DFT results

cubic perovskite PbZrO3
functional: r²SCAN
mean atomic volume: 14 A^3/atom
experiment: PbZrO3 (Pbam): volume 14.27 Å³/atom (100 K, diffraction)

YP5O14 (space group C2/c, no. 15)
functional: r²SCAN
convex hull distance ΔE_hull: 0.0 meV/atom
E_coh: 5.58 eV per atom
theoretical density: 3.02 g/cm³